Simulation summary

PET-OMAD-S (machine-learned potential) predicts that VZn3 (space group Pm-3m) has a lowest Γ-point phonon frequency excluding acoustic modes (imaginary reported as negative) of 155.8 cm-1, a mean linear thermal expansivity at 300 K of 11.05 ppm/K, an overall Grueneisen parameter (T = 300 K) of 1.500, a heat capacity at 300 K under constant pressure of 94.84 J/(mol K) and a S_298.15 of 123.64 J/(mol K).

DFT-r2SCAN predicts that Ag₅PdY₆ (space group No. 65) has an E above hull of 8 meV atom⁻¹, an atomisation energy per atom of 4.01 eV atom⁻¹, a total DOS at the Fermi energy of 0.57 per eV per atom, a γ_band of 16.2 mJ/(mol K²) and a ρ_calc of 6.98 g/cm3.

DFT-r2SCAN gives Sr2CuAu2 (space group C2/m) an E above hull of 52 meV atom⁻¹, an atomisation energy per atom of 3.47 eV atom⁻¹, a total DOS at the Fermi energy of 0.44 per eV per atom, a γ_band of 5.25 mJ/(mol K²), a ρ_calc of 8.04 g/cm3 and a formation energy with SOC of -0.609 eV atom⁻¹.

r²SCAN+rVV10 gives a-Se₄₆Sb₃₄As₂₀ (remark: a learned potential made the glass) a phonon entropy at 300 K of 5.28 k_B per atom and a zero point energy EZP of 22.9 meV atom⁻¹.

DFT-r2SCAN predicts that Ge₂IrSc₂ (space group No. 127) has an E above hull of 9 meV atom⁻¹, an atomisation energy per atom of 5.56 eV atom⁻¹, a total DOS at the Fermi energy of 0.53 per eV per atom, a γ_band of 6.25 mJ/(mol K²), a ρ_calc of 8.20 g/cm3 and a formation energy with SOC of -0.963 eV atom⁻¹.

DFT-r2SCAN gives Ca₂HfN₄Nb (space group No. 10) an E above hull of 14 meV atom⁻¹, an atomisation energy per atom of 6.11 eV atom⁻¹, a total DOS at the Fermi energy of 0.22 per eV per atom, a γ_band of 4.16 mJ/(mol K²), a ρ_calc of 6.77 g/cm3 and a formation energy with SOC of -1.591 eV atom⁻¹.

r²SCAN+rVV10 predicts that a-Si₀.₆₆La₀.₃₄O₁.₂N₀.₄₂ (remark: a learned potential made the glass) has a phonon entropy at 300 K of 2.04 k_B per atom and a zero point energy EZP of 89.0 meV atom⁻¹.

DFT-r2SCAN predicts that C₂CrTi (space group No. 194) has an E above hull of 60 meV atom⁻¹, an atomisation energy per atom of 6.28 eV atom⁻¹, a total DOS at the Fermi energy of 0.08 per eV per atom, a γ_band of 0.76 mJ/(mol K²) and a ρ_calc of 5.65 g/cm3.

PBEsol+DMFT predicts that LaO₆RuSr₂ (space group No. 123) (fixed Sr₂ScRuO₆ cell) has a linear specific heat coefficient γ of 32.62 mJ/(mol K²).

DFT-r2SCAN predicts that antiperovskite OSnYb₃ has an E above hull of 0.0 meV atom⁻¹, an atomisation energy per atom of 4.21 eV atom⁻¹, a total DOS at the Fermi energy of 0.39 per eV per atom, a γ_band of 4.60 mJ/(mol K²), a ρ_calc of 10.08 g/cm3 and a formation energy with SOC of -1.761 eV atom⁻¹.

DFT-r2SCAN gives CaIn₂La (space group No. 139) an E above hull of 0.0 meV atom⁻¹, an atomisation energy per atom of 3.34 eV atom⁻¹, a total DOS at the Fermi energy of 0.38 per eV per atom, a γ_band of 3.60 mJ/(mol K²) and a ρ_calc of 5.74 g/cm3.

DFT-r2SCAN predicts that chalcopyrite AgGaS₂ (space group No. 122) has a mean atomic volume Vat (T = 300 K) of 21.70 A^3/atom, a theoretical density at a temperature of 300 K of 4.62 g/cm3, a static-lattice bulk modulus of 68 GPa, a 0 K bulk modulus of 67 GPa, a 300 K bulk modulus of 66 GPa and a Cp(300 K) of 91.6 J/(mol K). Measurements on it find a volume of 21.30 Å³/atom (diffraction), a density of 4.72 g/cm³ (chalcopyrite, X-ray), a bulk modulus of 60 GPa (chalcopyrite) and a heat capacity of 97.6 J/(mol K) (292 K).

PBEsol+DMFT gives NiTa2Se6 (space group C2/m) a linear specific heat coefficient γ of 4.437 mJ/(mol K²).

r²SCAN+rVV10 gives BaAg2AlTe4 (space group I-42m) an E above hull of 52 meV atom⁻¹, an atomisation energy per atom of 3.51 eV atom⁻¹, a total DOS at the Fermi energy of 0.40 per eV per atom, a γ_band of 7.60 mJ/(mol K²), a ρ_calc of 5.92 g/cm3 and a formation energy with SOC of -0.711 eV atom⁻¹.

DFT-r2SCAN predicts that MgNbPd₄ (space group No. 12) has an E above hull of 79 meV atom⁻¹, an atomisation energy per atom of 4.55 eV atom⁻¹, a total DOS at the Fermi energy of 0.49 per eV per atom, a γ_band of 6.96 mJ/(mol K²) and a ρ_calc of 9.67 g/cm3.

r²SCAN+rVV10 predicts that Sn2BiSb (space group R-3m) has an E above hull of 40 meV atom⁻¹, an atomisation energy per atom of 3.04 eV atom⁻¹, a total DOS at the Fermi energy of 0.43 per eV per atom, a γ_band of 4.08 mJ/(mol K²), a ρ_calc of 7.96 g/cm3 and a formation energy with SOC of 0.033 eV atom⁻¹.